{"compound": "K2Ni(H2P2O7)2·2H2O", "space_group": "P-1", "method": "r2SCAN+U", "shear modulus [GPa]": 14.2, "Young's modulus [GPa]": 35.9, "Poisson ratio": 0.27, "density [g/cm³]": 2.47, "hydrostatic bulk modulus [GPa]": 24.5, "universal anisotropy index": 1.9}
{"compound": "tetragonal PbO", "observed": "volume 19.63 Å³/atom (78 K, diffraction)", "method": "rVV10", "volume [Å³ per atom]": 20.8}
{"compound": "Mg₈NiSn₂", "space_group": "No. 71", "method": "r2SCAN", "absorption of a small sphere in water (400 to 700 nm) [μm²/μm³]": 8.3, "absorption of a small sphere in water (700 to 1350 nm) [μm²/μm³]": 3.2}
{"compound": "Na₈Cu₅O₁₀", "space_group": "No. 8", "method": "r2SCAN", "formation energy [eV per atom]": -1.23}
{"compound": "LiSrCuCl₆", "space_group": "No. 149", "method": "r2SCAN+D4", "remark": "doubtful", "hole mass (harmonic mean over directions) [m_e]": 4.761}
{"compound": "Cs₃W₂OCl₁₀", "space_group": "No. 139", "method": "r2SCAN+U+rVV10", "formation energy [eV per atom]": -1.70}
{"compound": "ScRu2Al2", "space_group": "P4/mbm", "method": "r2SCAN", "states at the Fermi level [per eV per atom]": 0.34}
{"compound": "NaSmTe2", "space_group": "R-3m", "system": "holes", "method": "HSE06", "Seebeck coefficient at 300 K (doping 1e+18 per cm³) [μV/K]": 496, "Seebeck coefficient at 300 K (doping 1e+19 per cm³) [μV/K]": 302, "Seebeck coefficient at 300 K (doping 1e+20 per cm³) [μV/K]": 141, "Seebeck coefficient at 300 K (doping 1e+21 per cm³) [μV/K]": 50}